First-principles data

Q: What does r2SCAN+D3(BJ)-ATM+SOC give for La1 N1 P1 Zn1 in R3m, rhombohedral?
A: The D(E) averaged from about 0.2 eV below to about 0.2 eV above EF is 0.906 states/eV per atom and the average Fermi velocity is 2.468 10⁵ m/s.

Experiment gives unstrained Fe3Ge (Pm-3m) an ordered moment of 2.2 μB (for Fe, by magnetisation measurements).
Q: What does LDA give for L12 Fe3Ge ([001] axis strained by +2%, remaining dimensions unchanged)?
A: The D(E) averaged from about 0.2 eV below to about 0.2 eV above EF is 1.059 states/eV per atom, the average Fermi velocity is 1.918 10⁵ m/s, the spin polarisation in the vicinity of the Fermi level is -47.60 %, the highest spin magnetic moment among all atomic sites is 1.948 μB, the MCA energy (positive for easy-axis anisotropy) is 0.029 meV atom⁻¹ and the uniaxial magnetocrystalline anisotropy constant Ku (positive for easy axis) is 0.410 MJ/m³.

Q: What does optB86b-vdW+U give for Lu1 O1 Sn1 in P4/nmm, tetragonal?
A: The D(E) averaged from about 0.2 eV below to about 0.2 eV above EF is 0.195 states/eV per atom.

Q: What does GAM give for Au3 Ga1 Sn1 in P2_1/m, monoclinic?
A: The D(E) averaged from about 0.2 eV below to about 0.2 eV above EF is 0.353 states/eV per atom.

Task: estimate the LDA result for the (010) surface of ZrCoSi in Pnma (3.8 Å film).
Answer: D(E) averaged from about 0.2 eV below to about 0.2 eV above EF 1.127 states/eV per atom

Task: estimate the PBEsol result for EuFeCoP2 in I-4m2.
Answer: D(E) averaged from about 0.2 eV below to about 0.2 eV above EF 0.767 states/eV per atom, spin polarisation in the vicinity of the Fermi level 33.48 %, G_VRH 73.04 GPa, Hill Young's modulus EH 177.2 GPa, stiffness matrix element C11 280.2 GPa and stiffness matrix element C12 86.70 GPa

Q: What does PBEsol give for the (001) surface of Zr2CoGe in P21/m (13.7 Å film)?
A: The D(E) averaged from about 0.2 eV below to about 0.2 eV above EF is 0.955 states/eV per atom.

Task: estimate the HSE06 result for Al2 Cu1 Ti1 in I-4m2, tetragonal.
Answer: D(E) averaged from about 0.2 eV below to about 0.2 eV above EF 0.605 states/eV per atom, average Fermi velocity 4.836 10⁵ m/s, G_VRH 57.10 GPa, Hill Young's modulus EH 146.9 GPa, Voigt-Reuss-Hill Poisson ratio ν_VRH 0.286 and aggregate compressional wave velocity VP 6.430 km s⁻¹